First-principles data

Formula, Space group, Case, Theory, Remark, Result, measured
V2Sc2Ge2N, No. 139, -, r2SCAN meta-GGA, -, DOS at E_F 0.54 per eV per atom, -
V2FeBaAg2O8, No. 164, -, r2SCAN meta-GGA, -, density of electronic states g(E) within roughly 0.4 eV on either side of the Fermi level 0.207 states/eV per atom; spin polarization near E_F -98.65 %; largest single-site spin moment (m_max) 3.738 μB, -
In2MnZnF6, No. 225, -, r2SCAN+U, has imaginary modes; without LO-TO splitting, highest-frequency Γ mode without LO–TO splitting 475 cm-1, -
indium replacing silicon at the interface between TiN(001) and Si(001), -, 2D concentration of 0.67×10¹⁴ atoms per cm², r2SCAN meta-GGA, an idealized interface; this method failed its lab check, E(impurity at interface) − E(impurity in bulk Si) -1.68 eV; change in electron barrier height upon doping 0.06 eV, -
Ag2HgGeTe3S, Cm, -, HSE06 hybrid DFT, -, calculated E_gap 0.75 eV, -
SrCaNb2O6, I-42m, -, DFT (PBEsol), -, density of electronic states g(E) within roughly 0.2 eV on either side of the Fermi level 0.281 states/eV per atom, -
C32H32N2O3, No. 5, -, HSE06 hybrid DFT, -, calculated minimum direct band gap 4.36 eV; calculated band-gap energy (incl. SOC) 4.36 eV, -
SrAgVO4, P21/m, -, r2SCAN meta-GGA, -, formation enthalpy -2.35 eV per atom, -
GdSnC, P4/nmm, -, DFT (PBEsol), -, density of electronic states g(E) within roughly 0.2 eV on either side of the Fermi level 0.606 states/eV per atom; largest single-site spin moment (m_max) 6.787 μB, -
Pt6Rh2Ni, No. 12, -, r2SCAN meta-GGA, -, Drude plasma energy ħΩ_p 5.18 eV; root-mean-square Fermi velocity 3.64 ×10⁵ m/s; product of resistivity and mean free path 7.61 ×10⁻¹⁶ Ω m²; lowest Drude plasma frequency 4.80 eV; maximum plasma energy ħω_p 5.50 eV; figure of merit ρλ along the optimal transport axis 6.86 ×10⁻¹⁶ Ω m², -
Al3CoRu2, No. 123, -, SevenNet-l3i5 (machine-learned potential), -, lowest zone-center optical phonon frequency (negative if imaginary) 102.8 cm-1, -
HfCaS3, No. 62, niobium substitutional on hafnium (Nb_Hf), r2SCAN with HSE06 band edges, further charges may be stable, "ZPL position for hole capture by a center of charge 0 1.41 eV; reorganization energy for hole capture by the q = 0 defect 0.34 eV; average vibrational quantum for hole capture by a center of charge 0 41 meV; Huang–Rhys factor S (lower bound, hole capture, q = 0) 8.3; classical activation energy for non-radiative capture of a hole by the defect with charge 0 0.84 eV; luminescence band maximum for radiative capture of a hole by the defect with charge 0 1.07 eV", -
Ba2Nb5O9, P4/mmm, -, "PBEsol+DMFT at 600 K, paramagnetic", -, m*/m_band (DMFT) 1.17; coefficient of the T-linear electronic heat capacity per formula unit in DMFT 9.4 mJ/(mol K²); DMFT instantaneous local magnetic moment 1.552 μB; long-time local moment from DMFT 0.17 μB; charge gap of the paramagnetic DMFT solution 0.0 eV, -
WCs2O4, No. 121, -, r2SCAN meta-GGA, -, "lowest zone-center optical phonon frequency (negative if imaginary) 18.25 cm-1; orientationally averaged electronic relative permittivity ε_r,∞ 2.096; mean long-wavelength refractive index 1.448; extraordinary minus ordinary refractive index -0.001", -
In4Pd5Sc, No. 123, -, r2SCAN meta-GGA, -, "real dielectric function ε_1(633 nm) -4.3; optical dielectric constant (imaginary part, 633 nm) 11", -
In6KCs3, No. 119, -, DFT (PBEsol), -, formation enthalpy -0.17 eV per atom, -
ZrHfO4, No. 7, "oxygen self-interstitial adjacent to an oxygen self-interstitial (O_i–O_i), alloy in an ordered configuration", HSE06 hybrid DFT, -, E_bind (energy cost of separating the pair) for neutral defects 0.15 eV, -
Bi2CmO4Br, No. 123, -, HSE06 hybrid DFT, -, calculated E_gap 1.77 eV, -
Ni2MnMg3, No. 227, -, r2SCAN meta-GGA, the magnetic order is undecided, maximum local moment m_max 3.39 μB; saturation magnetisation μ_0M_s 0.48 T; abs((N_↑ − N_↓)/(N_↑ + N_↓)) at E_F 15 %; energy of the lowest non-ferromagnetic order relative to the ferromagnetic state 2 meV per magnetic atom, -
ScB, No. 63, -, r2SCAN meta-GGA, -, calculated E_gap 0.00 eV, -
ZnZr7, No. 123, -, r2SCAN meta-GGA, -, unscreened plasma energy of the conduction electrons 3.28 eV; smallest principal value of unscreened ħω_p 2.96 eV; lowest plasmon energy 16.37 eV; Q_LSP (−ε′/ε″) at 633 nm 0.41; solar absorptivity of the opaque material 35 %; visible light transmission (VLT) through a 10 nm film 22 %, -
Ga3Pt4MgBa2, No. 115, -, r2SCAN meta-GGA, -, reflectance at 450 nm 43 %; reflectance at 550 nm 58 %; reflectance at 633 nm 59 %; reflectance at 650 nm 57 %, -
chalcopyrite MgSiAs2, I-42d, -, RS-DDH, -, calculated E_gap 1.82 eV, band gap 1.83 eV
AlRhPt2, No. 123, -, r2SCAN meta-GGA, -, lowest zone-center optical phonon frequency (negative if imaginary) 94.31 cm-1, -
Pt4Ni3Ti, No. 139, -, r2SCAN meta-GGA, -, reflectance at 450 nm 65 %; reflectance at 550 nm 61 %; reflectance at 633 nm 63 %; reflectance at 650 nm 63 %, -
GaAlNa2S4, No. 121, lattice parameters set to Na2AlGaSe4 values, r2SCAN-L, -, calculated E_gap 2.78 eV, -
Zn22.1In16.1Ge5.2O56.6 glass, -, -, r2SCAN meta-GGA, a learned potential made the glass, low-frequency dielectric constant 13.140, -
post-perovskite MgSiO3, -, -, HSE06 hybrid DFT, -, calculated largest eigenvalue gap in the neighborhood of the Fermi level 7.029 eV; calculated electronic gap between occupied and empty levels 7.029 eV, "MgSiO3 (enstatite, Pbca): band gap 8.8 eV (300 K, normal-incidence specular reflectance)"
Co3GdB2(11-22) surface, No. 191, -, r2SCAN meta-GGA, -, work function 3.75 eV, -
In4NAsSb2, No. 156, -, HSE06 hybrid DFT, -, calculated E_gap 0.00 eV, -
Cd4TeSe3, No. 25, "tellurium on the cadmium site (Te_Cd), 1a site (0, 0, 0), most favorable growth conditions for the defect", r2SCAN+rVV10 with HSE06 band edges, -, ΔH_f (E_F = E_VBM + E_g/2) 1.64 eV, -
AsTeSe(11-2) surface, No. 12, "terminated by AsTeSe over AsTeSe, from the bulk band edges", r2SCAN+rVV10, -, E_vac − E_VBM 4.86 eV, -